First-principles data

In₃Al₃Ni₂Co₄ in #139 was studied in DFT-HSE06, where its D(E) averaged from about 0.4 eV below to about 0.4 eV above EF equals 0.293 states/eV per atom, its spin polarization ratio near the Fermi energy equals -27.56 % and its maximum local spin moment equals 1.570 μB.

Within DFT-PBEsol, Ga₄Pd₃IrY₂ in #115 is found to have a D(E) averaged from about 0.4 eV below to about 0.4 eV above EF of 0.534 states/eV per atom.

C_Si (next to 8 Mo and 2 Si) in Mo₅Si₃ (pentamolybdenum trisilicide) in #15 (1/12 substitution) was studied in DFT-r2SCAN, where its D(E) averaged from about 0.4 eV below to about 0.4 eV above EF equals 0.648 states/eV per atom.

Fe₂Na₂OSe₂ in #139 (↑↑↓↓) was studied in DFT-r2SCAN, where its D(E) averaged from about 0.4 eV below to about 0.4 eV above EF equals 0.300 states/eV per atom, its maximum local spin moment equals 3.508 μB and its total energy with respect to the ferromagnetically initialised state equals -3.647 meV per Fe atom. As measured, Fe2Na2OSe2 (I4/mmm) has an ordered moment of 3 μB (powder, for Fe, 57Fe Mössbauer hyperfine field extrapolated to 0 K).

Pb₄GeSi₇ in #156 (with the lattice vectors of Sn₄GeSi₇) was studied in LAK, where its D(E) averaged from about 0.4 eV below to about 0.4 eV above EF equals 0.226 states/eV per atom.

Within DFT-PBEsol, neutral V_Rh (9-fold site) in Rh₁₂Ce₄Si in #229 (34-atom supercell) is found to have a D(E) averaged from about 0.4 eV below to about 0.4 eV above EF of 0.937 states/eV per atom.

Within vdW-DF-C09, CuAl₃W₁₀Ti₂ in #42 is found to have a D(E) averaged from about 0.4 eV below to about 0.4 eV above EF of 0.796 states/eV per atom.

Pd3Cu3Ga2 in Pmmm was studied in DFT-PBEsol, where its D(E) averaged from about 0.4 eV below to about 0.4 eV above EF equals 0.296 states/eV per atom.